First-principles data

Calculations on CeKCs2Cl6 (#225) with HSE yield a calculated least direct gap of 4.74 eV. With HSE, we obtain for Ta2Ag2BaO7 (#139) a calculated least direct gap of 2.98 eV, a calculated band gap with spin-orbit coupling of 2.72 eV and a calculated least direct gap with spin-orbit coupling of 2.90 eV. With HSE, we obtain for SnRbCsCl4 (#107) a calculated least direct gap of 2.07 eV, a calculated band gap with spin-orbit coupling of 1.89 eV and a calculated least direct gap with spin-orbit coupling of 1.89 eV. Calculations on AlCuSi2As4 (#7) with r²SCAN yield a calculated least direct gap of 1.18 eV. With HSE, we obtain for La2MgSnO6 (P21/c) a calculated least direct gap of 6.02 eV, a calculated band gap with spin-orbit coupling of 5.78 eV and a calculated least direct gap with spin-orbit coupling of 5.99 eV. Calculations on AlInMg2F8 (#12) with r²SCAN yield a calculated least direct gap of 4.14 eV. Calculations on PuCa5N4 (#12) with HSE yield a calculated least direct gap of 0.98 eV. With GW (G0W0 from r²SCAN), we obtain for Pb(OH)I (Pnma) a calculated least direct gap of 4.43 eV, a quasiparticle weight at valence top of 0.78, a quasiparticle weight at conduction bottom of 0.81, a calculated band gap with spin-orbit coupling of 3.80 eV and a calculated least direct gap with spin-orbit coupling of 3.87 eV. With GW (G0W0 from r²SCAN), we obtain for MgSiP2 (#33) a calculated least direct gap of 3.01 eV, a quasiparticle weight at valence top of 0.76 and a quasiparticle weight at conduction bottom of 0.79. Experiment gives MgSiP2 (chalcopyrite, I-42d) a band gap of 2.03 eV. With r²SCANh, we obtain for chalcopyrite AlAgS2 (#122) a calculated least direct gap of 3.20 eV, a calculated band gap with spin-orbit coupling of 3.17 eV, a density of 3.89 g/cm³ and an energy above competing phases of -87 meV/atom. As measured, it has a band gap of 3.19 eV (single crystal, 300 K, thermoreflectance), a band gap of 3.13 eV (single crystal, room-temperature gap) and a density of 3.94 g/cm³ (chalcopyrite). Calculations on C13H9NO3 (#2) with HSE yield a calculated least direct gap of 3.22 eV and a calculated band gap with spin-orbit coupling of 3.22 eV. With HSE, we obtain for TiSc2CoO6 (#146) a calculated least direct gap of 4.02 eV. With r²SCAN+U, we obtain for CsMnPO3F3 (C2221) a calculated least direct gap of 1.55 eV. With HSE, we obtain for NpTm3Tl3S8 (#166) (remark: 4f levels left out) a calculated least direct gap of 1.99 eV. With HSE, we obtain for InLi3P2 (#122) a calculated least direct gap of 2.05 eV, a calculated band gap with spin-orbit coupling of 2.03 eV, a density of 3.06 g/cm³ and an energy above competing phases of -42 meV/atom. As measured, InLi3P2 (I41/acd) has a band gap of 1.99 eV (powder, UV-Vis reflectance). With HSE, we obtain for Ti2LaNaO6 (#31) a calculated least direct gap of 3.74 eV and a calculated band gap with spin-orbit coupling of 3.67 eV.